Calculated properties

Within MS-B86bl, t-HfO2 (+3.6% shear strain between [001] and [110]) is found to have a calculated min. direct gap of 5.080 eV. Experimentally, unstrained HfO2 (phase not stated) has a smallest direct gap of 5.9 eV.
Within r2SCAN+rVV10, ZnBa3 [Cmcm, No. 63] is found to have a number of interstitial electrons per formula unit of 0.08.
Zn2AuAgSr [Imm2, No. 44] was studied in r2SCAN meta-GGA, where its density of states at the Fermi level with spin-orbit coupling equals 0.35 per eV per atom.
Within DFT (PBEsol), B8 AlAs is found to have a cell volume per atom of 18 Å³ per atom. Experimentally, AlAs (F-43m) has a volume of 22.67 Å³/atom (diffraction).
Al4PdSr2Si3 [P-4m2, No. 115] was studied in r2SCAN meta-GGA, where its C_abs/V of a small sphere in water (400–700 nm) equals 14 μm²/μm³ and its C_abs/V of a small sphere in water (700–1350 nm) equals 4.8 μm²/μm³.
Tm2PbS4 [Pnma, No. 62] was studied in r2SCAN meta-GGA, where its highest phonon frequency ω_max equals 344 1/cm, its highest long-wavelength LO phonon frequency ωLO equals 344 1/cm, its average phonon frequency ⟨ω⟩ equals 164 1/cm, its TD derived from the average phonon frequency equals 315 K, its largest frequency gap in the phonon band structure equals 0 1/cm and its zero-point vibrational energy equals 30.5 meV per atom.
Within MACE-MPA-0 (machine-learned potential), Sn6SiO8 [F-43m, No. 216] is found to have a frequency of the lowest Γ-point optical mode (negative values denote imaginary frequencies) of -46.47 1/cm.
The (102) surface of MoSi2 [Pnma, No. 62] (Si-terminated, with 2 Si beneath) was studied in r2SCAN meta-GGA, where its work function equals 4.5 eV. As measured, MoSi2 (I4/mmm) has a work function of 4.5 eV (approximate mid-value of reported values).
Sn2La6SbSe3 [C2/m, No. 12] was studied in r2SCAN+rVV10, where its tin 5p occupation number per atom equals 3.0, its Sn 5p-band center vs. EF (occupied states) equals -1.16 eV, its antimony 5s occupation number per atom equals 1.5, its Sb 5s-band center vs. EF (occupied states) equals -9.04 eV, its antimony 5p occupation number per atom equals 3.7 and its Sb 5p-band center vs. EF (occupied states) equals -2.20 eV.
AgCu3 [P21/m, No. 11] was studied in r2SCAN meta-GGA, where its real relative permittivity (n² − k²) at 633 nm equals -12 and its imaginary permittivity ε″ at 633 nm equals 7.7.
Within r2SCAN meta-GGA, Y4GeN3 [P63/mmc, No. 194] is found to have a hyperbolic window width of 0.00 eV and an avg. Im ε_inter for λ from 800 to 2500 nm of 21.
Holes in Ag3ZrF7 [Cm] was studied in HSE06 + spin-orbit coupling (remark: The holes are so heavy that they may hop rather than move in bands, which the calculation assumes), where its maximum PF/τ at 300 K equals 8.2 ×10¹⁰ W/(m K² s), its maximum PF/τ at 600 K equals 7.1 ×10¹⁰ W/(m K² s) and its maximum PF/τ at 900 K equals 6.1 ×10¹⁰ W/(m K² s).